Simulation summary

PET-OMAD-S (machine-learned potential) predicts that thortveitite-type Sc₂Si₂O₇ has a lowest optical phonon at the zone centre (negative if imaginary) of 133.8 cm⁻¹, a mean linear thermal expansion coefficient at 300 K of 1.729 10⁻⁶/K, a mean Grüneisen parameter at 300 K of 0.342, a heat capacity at constant pressure at 300 K of 186.2 J/(mol K) and an entropy at 298.15 K of 167.3 J/(mol K). When it is measured, the linear thermal expansion coefficient is 5.37 10⁻⁶/K (ceramic, 298 to 1723 K).
PET-OMAD-S (machine-learned potential) predicts that trigonal SrGe₂ has a lowest optical phonon at the zone centre (negative if imaginary) of 120.7 cm⁻¹, a mean linear thermal expansion coefficient at 300 K of 12.48 10⁻⁶/K, a thermal expansion coefficient across the c axis at 300 K of 39.59 10⁻⁶/K, a thermal expansion coefficient along the c axis at 300 K of -41.75 10⁻⁶/K, a mean Grüneisen parameter at 300 K of 1.089 and a heat capacity at constant pressure at 300 K of 72.78 J/(mol K).
PET-OMAD-S (machine-learned potential) predicts that NbAs (I4₁md) has a lowest optical phonon at the zone centre (negative if imaginary) of 139.0 cm⁻¹, a mean linear thermal expansion coefficient at 300 K of 7.719 10⁻⁶/K, a mean Grüneisen parameter at 300 K of 1.589, a heat capacity at constant pressure at 300 K of 46.60 J/(mol K) and an entropy at 298.15 K of 57.28 J/(mol K). As measured, it has a heat capacity of 46.08 J/(mol K) (Weyl semimetal phase, single crystal, 300 K, thermal relaxation calorimetry).
DFT (PBEsol) gives ZnHgTe₂ (P3m1) a lowest optical phonon at the zone centre (negative if imaginary) of 23.90 cm⁻¹, a mean linear thermal expansion coefficient at 300 K of 5.921 10⁻⁶/K, a thermal expansion coefficient across the c axis at 300 K of 5.331 10⁻⁶/K, a thermal expansion coefficient along the c axis at 300 K of 7.102 10⁻⁶/K, a mean Grüneisen parameter at 300 K of 0.611 and a heat capacity at constant pressure at 300 K of 97.56 J/(mol K).
PET-OMAD-S (machine-learned potential) gives ZrSiS (P4/nmm) a lowest optical phonon at the zone centre (negative if imaginary) of 129.7 cm⁻¹, a mean linear thermal expansion coefficient at 300 K of 7.582 10⁻⁶/K, a thermal expansion coefficient across the c axis at 300 K of 9.088 10⁻⁶/K, a thermal expansion coefficient along the c axis at 300 K of 4.571 10⁻⁶/K, a mean Grüneisen parameter at 300 K of 1.331 and a heat capacity at constant pressure at 300 K of 66.51 J/(mol K).
DFT (PBEsol) gives Ru₂Si (P6̄2m) a lowest optical phonon at the zone centre (negative if imaginary) of 89.70 cm⁻¹, a mean linear thermal expansion coefficient at 300 K of 6.966 10⁻⁶/K, a mean Grüneisen parameter at 300 K of 2.015, a heat capacity at constant pressure at 300 K of 68.25 J/(mol K) and an entropy at 298.15 K of 81.48 J/(mol K).
DFT (PBEsol) predicts that BiCsSe₂ (R3̄m) has a lowest optical phonon at the zone centre (negative if imaginary) of 45.22 cm⁻¹, a mean linear thermal expansion coefficient at 300 K of 17.88 10⁻⁶/K, a thermal expansion coefficient across the c axis at 300 K of 17.98 10⁻⁶/K, a thermal expansion coefficient along the c axis at 300 K of 17.67 10⁻⁶/K, a mean Grüneisen parameter at 300 K of 1.522 and a heat capacity at constant pressure at 300 K of 100.44 J/(mol K).
DFT (PBEsol) predicts that InNaO₂ (R3̄m) has a lowest optical phonon at the zone centre (negative if imaginary) of 147.3 cm⁻¹, a mean linear thermal expansion coefficient at 300 K of 14.05 10⁻⁶/K, a thermal expansion coefficient across the c axis at 300 K of 10.41 10⁻⁶/K, a thermal expansion coefficient along the c axis at 300 K of 21.35 10⁻⁶/K, a mean Grüneisen parameter at 300 K of 1.450 and a heat capacity at constant pressure at 300 K of 85.64 J/(mol K).